Simulation summary

r2SCAN+SOC predicts that Ag2ZnGeTe4 (I-42m) has a DOS near E_F (about ±0.2 eV) of 0.058 states/eV per atom.

HSE06 gives a substitutional nickel impurity at the cobalt site in CaRuCoSi2 (I-4m2) (substitution level 1/5) a DOS near E_F (about ±0.4 eV) of 0.348 states/eV per atom.

r2SCAN+rVV10 predicts that a self-trapped hole (STH) in C7H10Al3FNO12P3 (P-1) has a self-trapping energy E_ST of 1.27 eV, an E_t − E_v of 2.82 eV, a strain energy of the distorted lattice of 1.55 eV and a barrier height for site-to-site hopping of 0.58 eV.

r2SCAN+rVV10 gives MnGaSe3 (Cmc21) (at 600 K) (remark: metallic, and in good metals electrons carry most of the heat; the lattice part leaves out scattering by electrons, so may be too high) a κ_ph of 1.8 W m⁻¹ K⁻¹, a monoisotopic lattice thermal conductivity of 1.8 W m⁻¹ K⁻¹, a lattice thermal conductivity at a crystallite size of 100 nm of 1.5 W m⁻¹ K⁻¹, a thermal diffusivity due to phonons of 1.0 mm²/s, a constant-volume volumetric heat capacity ρc_v of 1.79 MJ/(m³ K) and a heat-capacity-weighted anharmonic phonon linewidth as a percentage of frequency of 3.6.

PBEsol gives Cs2Tl3I4Br (C2/m) an effective mass of electrons of 0.95 m_0.

hybrid HSE06, quasi-harmonic to first order predicts that FeAlN2 (P-4m2) has a coefficient of linear thermal expansion α_L at 300 K, averaged over directions (HSE06 hybrid functional) of 3.1 10⁻⁶/K, a HSE06 mean CLTE, 300 K to 1000 K of 4.7 10⁻⁶/K, a mode-averaged Gruneisen parameter ⟨γ⟩ from HSE06 at T = 300 K of 0.69 and a rate of pressure rise with temperature at constant volume (HSE06, 300 K) of 1.75 MPa/K.

HSE06 gives Na2AlRh2O6 (C2/m) a theoretical band-gap energy of 1.98 eV.

r2SCAN gives GdCuO3 (Pnma) (T = 600 K) a median mean free path of heat carriers of 20 nm, a thermal-conductivity-weighted median phonon group velocity of 2.7 km/s and a κ-weighted median phonon relaxation time of 7.3 ps.

r2SCAN with HSE06 band edges gives Zn on Ag's site in AgZnVO4 (I-4) (remark: further charges may be stable) a ZPL position for hole capture by a center of charge 0 of 2.84 eV, a relaxation energy for hole capture in charge state 0 of 0.31 eV, an E_em (radiative h⁺ capture, initial charge 0) of 2.53 eV and a free-to-bound emission linewidth at 300 K (hole capture in charge state 0) of 0.30 eV.

r2SCAN+rVV10 with HSE06 band edges predicts that the cubic ScPtSb(110)/cubic Si(110) heterojunction has a valence-band edge of the film above that of the substrate of 0.68 eV and a conduction-band edge of the film above that of the substrate of 0.34 eV.

HSE06 predicts that F on O's site in rhombohedral LaAlO3 (R-3c) (remark: shallow levels aren't counted) has an only stable defect charge of 1 e.

r2SCAN+rVV10 predicts that Hg2CdS3 (Cmc21) has a theoretical band gap of the nonpolar reference structure of 0.34 eV.

r2SCAN+D3(BJ)-ATM predicts that ordered AgAl0.5Ga0.5O2 (R-3m) has an enthalpy of formation of -1.81 eV per atom.

MACE-MPA-0 (machine-learned potential) predicts that Fe5Co2Pd (R3m) (remark: without LO-TO splitting) has a highest optical phonon frequency at Γ of 250 cm^-1.

r2SCAN gives SrAg4Sb2 (R-3m) a DOS(E_F) (with SOC) of 0.12 per eV per atom.

GW (G0W0@r2SCAN) gives ordered Cd2PbSe2.5Te0.5 (P3m1) (under 0.5 GPa) a theoretical minimum vertical band gap of 1.133 eV.

MACE-MPA-0 (machine-learned potential) predicts that Pd2Co3In2 (C2/m) has a frequency of the lowest Γ-point optical mode (negative values denote imaginary frequencies) of 60.65 cm^-1.

r2SCAN gives neutral interstitial zinc in MoZnInF6 (P312) (27 atoms per supercell) a total spin moment m_s of the cell of 9 Bohr magnetons and a largest atomic spin magnetic moment of 1.973 Bohr magnetons.

r2SCAN+rVV10 predicts that C10H12BrNO2 (P21) has an effective mass of electrons of 8.30 m_0.

r2SCAN with HSE06 band edges predicts that Rh on Na's site in NaRhZrO4 (Imma) (remark: further charges may be stable) has a ZPL position for hole capture by a center of charge 0 of 1.59 eV, a relaxation energy for hole capture in charge state 0 of 0.75 eV, a mean phonon energy of the q → q + 1 hole-capture transition with q = 0 of 36 meV, a Huang–Rhys factor (lower bound) for hole capture in the 0 charge state of 20.7, a classical energy barrier for hole capture by multiphonon emission at charge 0 of 0.24 eV and an E_em (radiative h⁺ capture, initial charge 0) of 0.85 eV.

r2SCAN gives the (100) surface of Sm2Ta2O7Cl2 (C2/m) (ending in Cl (out of OCl) over Sm, O (out of OCl) and O) a γ_surf of 0.80 J/m^2.

r2SCAN+rVV10 predicts that Rb2TlPuSe4 (P2/m) has a density of states at the Fermi level of 0.29 per eV per atom.

vdW-DF2 predicts that chalcopyrite AgAlS2 has a theoretical minimum vertical band gap of 1.732 eV. When it is measured, the band gap is 3.19 eV (single crystal, 300 K, thermoreflectance).

r2SCAN gives AgIn2AlF6 (Fm-3m) a harmonic average of the effective mass of holes over crystal directions of 1.954 m_0 and a maximum phonon frequency at Γ (simulation cell) of 562.8 cm^-1.

DD-RSH-CAM with spin-orbit coupling predicts that Si2As2H7 (P-1) has a theoretical band-gap energy of 4.21 eV.

r2SCAN with HSE06 band edges predicts that a selenium antisite on the arsenic site in LiAsSe2 (Cc) has a ZPL of the conduction-band-to-defect transition (initial charge state 0) of 0.67 eV, a Franck–Condon relaxation energy on electron trapping by the 0 charge state of 0.27 eV, a mean phonon energy E_ph for capture of an electron by the 0 charge state of 19 meV, a HR factor S, lower limit (e⁻ capture, charge state 0) of 14.1, a classical barrier for nonradiative electron capture in the 0 charge state of 0.15 eV and a free-to-bound emission peak (radiative electron capture, initial q = 0) of 0.41 eV.

HSE06 gives InGaN2 (I-42d) a N_v*K* (electrons, HSE06) of 0.9, an effective mass m* of electrons along the axis of smallest mass from the HSE06 hybrid functional of 0.13 m_0, an effective mass m* of electrons along the axis of largest mass from the HSE06 hybrid functional of 0.13 m_0, a minimum same-k energy spacing from the lowest conduction band to the next near the conduction band minimum in HSE06 of 2.44 eV, an assured HSE06 conduction-band complexity factor of 0.9 and an assured conduction-band density of states effective mass at the HSE06 level of 0.13 m_0.

r2SCAN+rVV10 gives Te (C2/m) a DOS(E_F) (with SOC) of 0.20 per eV per atom.

HSE06 gives K2MgS2 (Ibam) (temperature: 300) a lattice part of the thermal conductivity parallel to c at 300 K (Boltzmann transport theory, HSE06 hybrid DFT) of 1.94 W m⁻¹ K⁻¹.

r2SCAN predicts that Zn4SeS3 (R3m) has a shortest Zn–S bond length of 2.33 Å and a shortest Zn–Se bond length of 2.41 Å.

r2SCAN predicts that Ba3In2(PO4)4 (P21/c) has an electron Fröhlich parameter α_e of 3.27, a polaron binding energy for electrons of 153 meV, an effective mass of the electron polaron of 1.0 m_0, a hole Fröhlich coupling constant of 13.1 and a mean LO phonon frequency ω_LO of 45 meV.

r2SCAN gives SrPd5Ag7 (Imm2) an average Sr Bader charge of 1.46 e, an average Pd Bader charge of -0.31 e and an average Ag Bader charge of 0.01 e.